{"compound": "MoSeCl3", "space_group": "C2/c", "system": "at 300 K", "method": "r2SCAN+U+rVV10", "κ_lat [W/(m·K)]": 1.2, "phonon thermal conductivity of the isotopically pure crystal [W/(m·K)]": 1.2, "κL at 100 nm grain size [W/(m·K)]": 0.98, "lattice thermal diffusivity αL [mm²/s]": 0.79, "volumetric specific heat at constant volume [MJ/(m³ K)]": 1.55, "heat-capacity-weighted anharmonic phonon linewidth as a percentage of frequency": 2.1}
{"compound": "rhombohedral BaTiO3", "system": "fluorine atom occupying an oxygen lattice site (F_O)", "method": "HSE", "remark": "further charges may be stable", "PL FWHM (300 K, hole capture, initial charge 0) [eV]": 0.72}
{"compound": "Cd1 Ni1 Pt1 Zr1", "space_group": "F-43m, No. 216", "method": "MACE-MPA-0 (machine-learned potential)", "formation enthalpy [eV/atom]": -0.51}
{"compound": "B4 Cr1 Y1", "space_group": "Pbam, No. 55", "method": "r2SCAN+rVV10", "mass density [g/cm^3]": 5.21, "energy above the convex hull of competing phases [meV per atom]": -114, "E_coh [eV/atom]": 6.27, "D(EF) [per eV per atom]": 0.04, "measured": "density 5.14 g/cm³ (B4 Cr1 Y1 type)"}
{"compound": "interstitial Fe at the SiO2/Si(001) interface, model with a dimer", "system": "1.69×10¹⁴ per cm²", "method": "r²SCAN", "remark": "energies inside the insulator are largely the cost of charging the slab; an idealized interface; this method failed its lab check", "energy of an interstitial in bulk Si relative to the main interface site [eV]": -0.09, "interfacial interstitial energy relative to the main interface site [eV]": 0.00, "relative energy (O site in bulk-like SiO2 vs. main interface site) [eV]": 1.97, "E(interstitial in SiO2 bulk) − E(main interface site) [eV]": 2.85}
{"compound": "Hg1 I6 Ti1 V1", "space_group": "P312, No. 149", "method": "r2SCAN+U+rVV10", "energy above the convex hull [meV per atom]": 146, "mass density [g/cm^3]": 4.96, "ΔEf with SOC [eV/atom]": -0.572}
{"compound": "Fe4 P12 Sn1", "space_group": "Im-3, No. 204", "system": "119Sn Mössbauer spectrum", "method": "r²SCAN", "chemical isomer shift of tin relative to SnO2 or CaSnO3 [mm/s]": 3.48, "Sn Mössbauer ΔEQ [mm/s]": 0.00}
{"compound": "As4 Co6 Zr1", "space_group": "P-6m2, No. 187", "method": "r²SCAN", "fractional change in magnetic moment per fractional change in volume": 2.25, "hydrostatic bulk modulus [GPa]": 168}
{"compound": "Ni5Pt6Ga", "space_group": "Cmmm", "method": "r²SCAN", "DOS(EF) (with SOC) [per eV per atom]": 0.87}
{"compound": "orthorhombic CdP2", "method": "r²SCAN", "refractive index for light polarized along the a axis": 2.898, "index of refraction for b-polarized light": 2.962, "refractive index for polarisation parallel to the c-axis": 3.023, "measured": "CdP2 (P43212): refractive index 3.422 (single crystal, at 632.8 nm, in the basal plane, 293 K), refractive index 3.281 (single crystal, at 632.8 nm, along c, 293 K)"}
{"compound": "C2 Hf3", "space_group": "Fddd, No. 70", "method": "r²SCAN", "Re εr at 633 nm wavelength": 2.9, "imaginary part of the dielectric constant at a wavelength of 633 nm": 16}
{"compound": "CsCl-type LaTl", "system": "(1 1 0) surface, 5.5 Å film", "method": "r2SCAN+SOC", "remark": "doubtful: it includes the strain energy of another functional's geometry", "surface energy per unit area [J/m2]": 0.77}
{"compound": "MnFePtNi", "space_group": "Pmmm", "system": "-0.75% biaxial strain in the (001) plane", "method": "GGA-PBEsol", "largest Pt–ligand distance in the first coordination shell [Å]": 2.595, "εzz (z normal to the (001) plane) [%]": 0.757}
{"compound": "Mn3Ir2PdNi6", "space_group": "Pmm2", "method": "HSEsol", "DOS within ~0.4 eV of EF [states/eV per atom]": 0.439, "spin polarization near the Fermi level [%]": -4.50, "maximum local spin moment [μB]": 3.946}
{"compound": "Fe7 In1 N2", "space_group": "Fm-3m, No. 225", "method": "r²SCAN", "lattice parameter a [Å]": 7.690}
{"compound": "Mn1 Sn2 Y6", "space_group": "P-62m, No. 189", "method": "r²SCAN", "formation enthalpy [eV/atom]": -0.51}